Calculated properties

NaLaTa2O7 (Cmc21) / r²SCAN / ΔE_f: -3.23 eV per atom
Ru3Ba2O10 (No. 12) / r²SCAN shifted to the HSE06 gap / refractive index in the long-wavelength limit: 2.87 / high-frequency dielectric constant: 8.23 / real refractive index (589 nm): 3.43 / birefringence Δn at long wavelengths: 0.496 / Δn at 589 nm: 1.222 / energy at which direct absorption first reaches 1 per micrometre: 1.49 eV
AlCa2LiO4 (No. 121) / AFQMC / cohesive energy (E_coh): 5.393 eV per atom
Sc7CI12 (No. 146) / r²SCAN+rVV10 / net magnetic moment μ: 0.05 Bohr magnetons per atom
artroeite (PbAlO2H2F3) / r²SCAN+rVV10 / stiffness matrix element C45: 7.1 GPa / stiffness matrix element C46: 0.9 GPa / stiffness matrix element C56: 1.9 GPa
Gd3GaO6 (Cmc21) / r²SCAN shifted to the HSE06 gap / real part of the refractive index for E ∥ a at 589 nm: 1.98 / refractive index n along [010] at λ = 589 nm: 1.98 / RI at 589 nm (along c): 2.01
Nb2Mg3O8 (No. 15) / r²SCAN+U / density: 4.47 g/cm³ / energy above the lowest-energy combination of other phases: 6 meV/atom
Mg8RuZn2 (C2/m) / r²SCAN / elastic shear modulus: 24.5 GPa / Young's modulus (Y): 62.7 GPa / ν: 0.28 / density: 3.37 g/cm³ / bulk modulus −V(∂P/∂V): 47.0 GPa / universal anisotropy index A^U: 1.9
Tc3P (No. 121), u: 8.5, j: 0.93, double counting: fixed, bands: r2scan, kelvin: 600 / r²SCAN+DMFT at 600 K with U = 8.5 eV, J = 0.93 eV and a fixed double counting / magnetic-ion share of the DMFT DOS at the gap edge where that share is smaller (0 if gapless or if a wide band sets the gap): 0.00 %
Zn2Mg3Sr4 (No. 12) / r²SCAN / elastic shear modulus: 12.1 GPa / Young's modulus (Y): 30.6 GPa / ν: 0.26 / density: 3.06 g/cm³ / bulk modulus −V(∂P/∂V): 20.7 GPa / universal anisotropy index A^U: 1.1
InSc4C2S (No. 187) / PET-MAD-S 1.6 (machine-learned potential) / softest optical mode frequency at q = 0 (negative if unstable): 62.58 cm^-1
2H-TaS2 / r²SCAN+rVV10 / ΔE_f: -1.21 eV per atom; vs measured: formation enthalpy = -354 kJ/mol (powder, Kubaschewski's thermochemical tables)
AlFe2S2 (No. 139) / PET-OMat-S (machine-learned potential) / elastic modulus C11: 109.0 GPa / elastic modulus C12: 83.38 GPa / elastic modulus C13: 27.52 GPa / elastic modulus C33: 54.86 GPa / elastic modulus C44: -4.38 GPa
TaTi4CrO12 (No. 65) / HSE06 / density: 5.42 g/cm³ / energy above the lowest-energy combination of other phases: 23 meV/atom
BeZnS2 (No. 122), temperature: 300, mass of: Be, mass: 65.4 / Boltzmann equation in r²SCAN, with Be's mass set to 65.4 / share of κ_lat due to interband phonon tunnelling at 300 K (r2SCAN, Boltzmann equation, mass substitution on one element): 1.00 % / four-phonon contribution to the total scattering rate of heat-carrying phonons at 300 K with one element's mass modified (BTE, r2SCAN): 10.0 % / phonon mean free path at 50% cumulative lattice thermal conductivity at 300 K (BTE, r2SCAN, one element's mass changed): 266.3 nm / BTE-calculated LTC along the a axis at 300 K using r2SCAN with one element assigned a different mass: 29.81 W/(m·K) / b-axis lattice thermal conductivity at 300 K (BTE, r2SCAN) with the atomic mass of one element changed: 29.81 W/(m·K) / c-axis lattice thermal conductivity at 300 K from the Boltzmann transport equation in r2SCAN with the atomic mass of one element altered: 28.70 W/(m·K)
AlPS4 (No. 16) / HSE06 / calculated energy band gap: 3.67 eV
Sc3SbBi2 (P-3m1) / r²SCAN+SOC / mean density of states in a window of roughly ±0.2 eV centred on E_F: 0.179 states/eV per atom
In2ZnSr2 (No. 12) / r²SCAN / bulk modulus: 35 GPa
RaPb2(CO3)2F2 (R-3m) / HSE06 / calculated energy band gap: 5.40 eV
AlPtW5Ti (No. 25) / r²SCAN+SOC / mean density of states in a window of roughly ±0.4 eV centred on E_F: 0.796 states/eV per atom
Ba4GaIr2O10 (Cmc21) / r²SCAN / electron density-of-states effective mass: 10 m0 / effective DOS N_c (T = 300 K): 8.1e+20 cm^-3 / energy of the next same-spin conduction band above the lowest conduction band: 0.00 eV / hole effective mass m_h*: 3.5 m0 / m*_DOS,h: 3.3 m0 / valence-band effective DOS at 300 K: 1.5e+20 cm^-3
D03 GaFe3, (311)-oriented surface / GGA-PBEsol / surface formation energy: 2.37 J/m²
In5PdCa (No. 123) / r²SCAN / bulk modulus: 57 GPa
Co2V (No. 71) / GGA-PBEsol / isotropic Poisson ratio (VRH): 0.326 / longitudinal acoustic velocity (polycrystalline average): 6.538 km s⁻¹ / aggregate shear-wave velocity V_S: 3.323 km s⁻¹ / θ_D^el: 500.3 K
GaAgP2S6 (No. 5) / r²SCAN+rVV10 and r²SCAN / maximum longitudinal piezoelectric modulus e: 0.08 C m⁻² / highest longitudinal piezoelectric charge constant d: 1.2 pC/N / maximum shear piezoelectric charge constant: 4.5 pC/N / hydrostatic charge coefficient d_h (absolute value): 0.4 pC/N / maximum longitudinal piezoelectric voltage coefficient g_33*: 13.7 mV m/N / highest thickness coupling coefficient k_t²: 0.0 %
ThSb (Fm-3m) / r²SCAN+rVV10, with independent particles / k_film(193 nm): 3.12 / optical constant n of the film at a wavelength of 193 nm: 1.21 / absorber thickness for OD = 3 at λ = 193 nm: 35 nm
melt-quenched amorphous ZTO (Zn:Sn = 55:45) / r²SCAN+rVV10 (remark: a learned potential made the glass) / density: 6.23 g/cm³
MgTi2O5 (C2/c) / r²SCAN / EFG V_zz (Mg): -0.83 ×10²¹ V/m² / EFG asymmetry parameter η at the Mg site: 0.32 / magnitude of e²qQ/h at the Mg site: 4.01 MHz / position of the highest-frequency peak in the magnesium NQR spectrum: 1.18 MHz / EFG V_zz (Ti): 1.79 ×10²¹ V/m² / EFG asymmetry parameter η at the Ti site: 0.34
HfCo2Si2 (I4/mmm), (001) surface, ending in Hf over Si and, on the other side, ending in Si over 2 Co / r²SCAN / average surface energy: 2.39 J/m² / average isotropic surface stress (positive = tensile): -0.9 N/m
Ag2MgGeSe4 (No. 82), (100)-oriented surface, slab thickness = 8.9 Å / HSE06 / E_vac − E_VBM: 6.41 eV
D022 Pd3Ta (No. 139), at 10 GPa / r²SCAN / ΔV/V_0: -3.851 %
LuBi3O6 (R-3), Co on Lu's site, site 3a at 0 0 0 / HSE06 (remark: further charges may be stable) / (4+/0) CTL above the VBM: 0.35 eV / (4+/0) CTL below the CBM: 3.11 eV / (0/1-) CTL above the VBM: 0.99 eV / (0/1-) CTL below the CBM: 2.47 eV